* K<sub>3</sub>Re<sub>2</sub>OBr<sub>10</sub> (space group I422, no. 97): r2SCAN+rVV10 V/N 29.3 Å3/atom
* K2NaSbO4 (space group I-4): r2SCAN+D3(BJ) V/N 17.6 Å3/atom
* HfVF<sub>6</sub> (space group Fm-3m, no. 225): r2SCAN+U V/N 16.9 Å3/atom; vs expt.: volume 16.25 Å³/atom (diffraction)
* zirconium(III) nitride (space group P6<sub>3</sub>/mmc, no. 194): DFT-r2SCAN V/N 12.1 Å3/atom; vs expt.: ZrN (Fm-3m): volume 11.99 Å³/atom (diffraction)